First-principles data

CoSO4 (I-4) by r2SCAN+U → average volume per atom 15.3 Å^3/atom [measured: CoSO4 (Pnma): volume = 11.45 Å³/atom (diffraction)]
Ba$_3$Zn$_2$P$_4$ (C2/m) by MACE-MPA-0 (machine-learned potential) → K$_0$ 48 GPa
ordered Mg$_{0.25}$Zn$_{0.75}$Ni (P4/mmm) by DFT (r2SCAN) → Mg-site V$_{zz}$ -0.37 ×10²¹ V/m², EFG asymmetry parameter η at the Mg site 0.00, Mg quadrupolar coupling magnitude 1.76 MHz, highest-frequency Mg NQR line 0.529 MHz, Ni-site V$_{zz}$ 1.68 ×10²¹ V/m², EFG asymmetry parameter η at the Ni site 0.26
CsLa$_2$CuSe$_4$ (Cmcm) by r2SCAN+rVV10 → 5p-projected electron count per Cs site in the occupied bands 6.0, mean energy of the filled cesium 5p states measured from the valence band edge -8.12 eV, 5d-projected electron count per La site in the occupied bands 1.8, 4f-projected electron count per La site in the occupied bands 0.2, mean energy of the filled lanthanum 4f states measured from the valence band edge -1.47 eV, 3d-projected electron count per Cu site in the occupied bands 9.8
ZrAg2Zn9 (R-3m) by DFT (r2SCAN) → shortest Zn–Zn bond length 2.49 Å, shortest Ag–Zn distance 2.87 Å, shortest Zr–Zn distance 2.94 Å
SrPtCd (Pnma) by DFT (r2SCAN) → width of the photon-energy range with hyperbolic dispersion 0.00 eV, mean imaginary dielectric constant ε₂ due to interband transitions at wavelengths of 800 to 2500 nm 28
super-Cmcm indium antimonide by DFT (r2SCAN) → plasma frequency 6.4 eV, rms electron speed at E$_F$ 1.07 ×10⁶ m/s, sum of the spin-up and spin-down DOS at the Fermi energy 0.40 per eV per atom, electron-phonon interaction constant λ$_{el}$-ph 0.92, electron-phonon coupling parameter for transport 0.97, phonon energy ħω where cumulative λ$_{tr}$(ω) reaches λ$_{tr}$/2 7.3 meV
bismuth nickelate (R3), at a temperature of 300 K by r2SCAN+U → 50% thermal conductivity accumulation frequency 46 cm⁻¹, 90% thermal conductivity accumulation frequency 84 cm⁻¹
CaCo$_2$Ga$_3$ (Cmcm) by DFT (r2SCAN) → vibrational free energy F$_{vib}$ at T = 50 K 31 meV per atom, vibrational free energy F$_{vib}$ at T = 100 K 28 meV per atom, vibrational free energy F$_{vib}$ at T = 200 K 10 meV per atom, vibrational free energy F$_{vib}$ at T = 298 K -19 meV per atom, vibrational free energy F$_{vib}$ at T = 600 K -150 meV per atom, vibrational free energy F$_{vib}$ at T = 1000 K -384 meV per atom
Ra$_2$SbCl (R$\bar{3}$m) by r2SCAN+rVV10 → VB1–VB2 splitting 0.00 eV
Ba$_2$BN$_2$Br (R$\bar{3}$m) by r2SCAN+rVV10 shifted to the HSE06 gap → static refractive index n(0) 1.89, high-frequency dielectric constant 3.58, real refractive index (589 nm) 1.94, Δn(λ → ∞) 0.076, birefringence value (Δn) at λ = 589 nm 0.087, Abbe coefficient 26
Pd3Ag2 (P4/mmm), +1% biaxial strain in the (001) plane by DFT (LDA) → N(E) within ~0.2 eV of E$_F$ 0.866 states/eV per atom
K2NiF4-type Sr$_2$VO$_4$, (100) in-plane biaxial strain of +2.4%, no out-of-plane cell relaxation by DFT (PBEsol) → net spin moment 0.12 Bohr magnetons per atom
MgAu2F12 (P-4m2) by r2SCAN+D3(BJ) → calculated bandgap energy 1.75 eV
1T-PdS2 (P-3m1) by r2SCAN+rVV10 → imaginary part of the interband dielectric function at 3 eV 13, imaginary part of the interband dielectric function at 5 eV 4.4
Au$_2$Si (C2/m) by DFT (r2SCAN) → N(E$_F$) including spin-orbit coupling 0.32 per eV per atom
Ti$_3$Ta$_4$SiC$_4$ (P3m1), neutral vacancy on the Ti sublattice (VTi) (site 2 of 3), 48-atom simulation cell, with respect to the elemental phases by DFT (r2SCAN) → energy of formation 4.58 eV
YScSb$_2$ (R$\bar{3}$m) by DFT (PBEsol) → average volume per atom 26.4 Å^3/atom
Co2InBr8 (C2/m) by hybrid DFT (HSE06) → calculated bandgap energy 0.49 eV
SbS$_8$Cl$_3$ (P$\bar{1}$) by r2SCAN+rVV10 → 5s-projected electron count per Sb site in the occupied bands 1.9, mean energy of the filled antimony 5s states measured from the valence band edge -7.64 eV, 5p-projected electron count per Sb site in the occupied bands 2.1, 3p-projected electron count per S site in the occupied bands 4.1, 3p-projected electron count per Cl site in the occupied bands 5.4, mean energy of the filled chlorine 3p states measured from the valence band edge -2.46 eV
Fr2RbGaF6 (Fm-3m) by DFT (r2SCAN) → energy above the ground-state hull 0.0 meV per atom, density 6.02 g/cm3, spin-orbit-corrected formation energy per atom -3.037 eV/atom
AgPH$_2$Se$_2$ (C2/m) by r2SCAN+rVV10 shifted to the HSE06 gap → refractive index at 589 nm at 55° to the c axis 2.44, refractive index along the b axis at 589 nm 2.46, n (λ = 589 nm, E at 31° to a) 2.86
PtAgAu2 (P4/mmm) by DFT (r2SCAN) → real part ε$_1$ of the complex permittivity for 633 nm light -7.5, imaginary dielectric function ε$_2$(633 nm) 15
SnBi8Se (I4) by r2SCAN+rVV10 → average volume per atom 33.6 Å^3/atom
Sr$_5$Bi$_3$O (I4/mcm) by r2SCAN+rVV10 → rigidity modulus 26 GPa, modulus of elasticity 62 GPa
Ca$_2$ZrPt$_3$Si$_4$ (P$\bar{4}$m2) by DFT (r2SCAN) → calculated bandgap energy 0.00 eV
LaNiRhIn (Pmma) by DFT (r2SCAN) → La-5d N(E$_F$) per eV per La atom 0.50, La-4f N(E$_F$) per eV per La atom 0.079, Ni-3d N(E$_F$) per eV per Ni atom 0.57, Rh-4d N(E$_F$) per eV per Rh atom 0.70, In-5s N(E$_F$) per eV per In atom 0.065, In-5p N(E$_F$) per eV per In atom 0.45
MgBe$_2$Zn$_2$S$_5$ (R3m), ordering with R3m symmetry, 10% of pairs unlike by DFT (PBEsol) → total energy minus that of the R3m configuration in which 20% of pairs are unlike -3.566 meV per atom
IrBa₄I₂Br (P2/m) by r2SCAN+rVV10 → bare plasma frequency ω$_{pl}$ 2.23 eV, rms Fermi velocity ⟨v_F²⟩^(1/2) 3.71 ×10⁵ m/s, ρ$_0$ × λ 38.4 ×10⁻¹⁶ Ω m², plasma frequency along the direction where it is lowest 0.89 eV, plasma frequency along the direction where it is highest 3.46 eV, resistivity–mean free path product along the best axis 16.5 ×10⁻¹⁶ Ω m²
Nb$_5$Pd (Cmmm) by DFT (r2SCAN) → Pd-site V$_{zz}$ 8.54 ×10²¹ V/m², EFG asymmetry parameter η at the Pd site 0.46, Pd quadrupolar coupling magnitude 136 MHz, highest-frequency Pd NQR line 39.4 MHz
YSc$_2$In$_2$N$_5$ (Cm) by DFT (PBEsol) → K$_0$ 186 GPa
LaAg (Cmcm) by DFT (r2SCAN) → absorption cross section per unit volume of a small sphere in water from 400 to 700 nm 28 μm²/μm³, absorption cross section per unit volume of a small sphere in water from 700 to 1350 nm 5.5 μm²/μm³